Calculated properties

* K(HF)2(BF4) [C2/c]: r²SCAN+rVV10 volume per atom 13 A^3/atom
* beta-strontium cyanamide [R-3m]: r²SCAN+rVV10 volume per atom 17 A^3/atom [experiment: volume 17.12 Å³/atom (293 K, diffraction)]
* SmLuP2 [R-3m]: r2SCAN volume per atom 23 A^3/atom
* Ag2TeI6 [P-31m]: r²SCAN+D4 volume per atom 37 A^3/atom
* Mo3O6(BO3)2 [P31m]: r2SCAN volume per atom 15 A^3/atom
* rock-salt lead(II) sulfide, (111) biaxial strain, ε = +1.5%: r2SCAN volume per atom 27 A^3/atom [experiment: unstrained PbS (Fm-3m): volume 25.98 Å³/atom (200 K, diffraction)]
* CsMgF3 [Pm-3m]: r²SCAN+D3(BJ) volume per atom 15 A^3/atom
* Ba2GaTaO6 [P4/mmm], (100) biaxial strain, ε = -1.2%: PBEsol volume per atom 13 A^3/atom
* SrAl2GeO6 [Cmcm]: r2SCAN volume per atom 12 A^3/atom
* cubic sodium tetraselenophosphate: r2SCAN volume per atom 24 A^3/atom
* ordered Cs0.5Rb0.5CdBr3 [Fm-3m]: PET-OMat-S (machine-learned potential) volume per atom 35 A^3/atom
* WGeSi [I4mm]: PBE+rVV10L volume per atom 14 A^3/atom
* Li6CuAsS2 [P63/mmc]: r2SCAN volume per atom 15 A^3/atom
* MnGa2 [I4/mmm]: r²SCAN+rVV10 volume per atom 15 A^3/atom
* LiAgI2 [Pmc21]: r²SCAN+rVV10 volume per atom 33 A^3/atom
* LiZrSn [P63/mmc]: r2SCAN volume per atom 20 A^3/atom